Laboratory data

In the laboratory, UNiGe (Pnma, polycrystal, along c, 300 K) shows a linear thermal expansion coefficient of 17 10⁻⁶/K.

In the laboratory, Y2O3 (Ia-3, polycrystal, 298 to 1273 K) shows a linear thermal expansion coefficient of 8.1 10⁻⁶/K.

In the laboratory, Y (P63/mmc, along c, 295 K) shows a linear thermal expansion coefficient of 19.7 10⁻⁶/K.

According to lab measurements, SrMoO4 (I41/a, powder, 298 to 1273 K) has a linear thermal expansion coefficient of 11.5 10⁻⁶/K.